First-principles data

Formula & Space group & System & Theory & Surface ionization energy [eV] & measured \\
\hline
rhombohedral LiSr3RuO6 (10-11) surface & R-3c & terminated by a half layer of LiSr over O, from the bulk band edges & HSE & 5.28 & - \\
triclinic WSb2O6 (001) surface & P-1 & terminated by 4 O over 4 Sb, from the bulk band edges & HSE & 7.69 & - \\
tetragonal Zr2Pd2GaBi (101) surface & I-42d & terminated by a half layer of Pd over ZrBi, Pd and ZrGa, from the bulk band edges & r²SCAN & 4.16 & - \\
trigonal V2MoO8 (0001) surface & P-3m1 & - & r2SCAN+D4 & 9.09 & - \\
trirutile magnesium bismuthate (213) surface & - & - & r²SCAN & 6.31 & - \\
orthorhombic LiGe2N3 (100) surface & Cmc21 & terminated by N over Ge, from the bulk band edges & r²SCAN & 7.08 & - \\
cassiterite (stannic oxide) & - & (110) surface, terminated by O over Sn2O2, from the bulk band edges & HSE & 9.20 & SnO2 (rutile, P42/mnm): surface ionisation energy 8.5 eV \\
Mg2Cd3STe4 & Cm & (010) surface, 4.5 Å film & r²SCAN & 5.98 & - \\
trigonal zinc sulphide (10-10) surface & P3m1 & terminated by Zn2S2 (out of Zn3S3) over Zn3S3, from the bulk band edges & r²SCAN & 6.37 & ZnS (phase not stated): surface ionisation energy 7.5 eV \\
KCuZrSe3 & Cmcm & (011) surface, ending in Cu over 2 Se, from the bulk band edges & r²SCAN & 4.83 & - \\
trigonal RbNaHgF6 (11-20) surface & P312 & 8.8 Å thick film & HSEsol & 8.25 & - \\
tetragonal strontium hexafluorophosphate (001) surface & P-4m2 & - & r2SCAN+rVV10 & 10.88 & - \\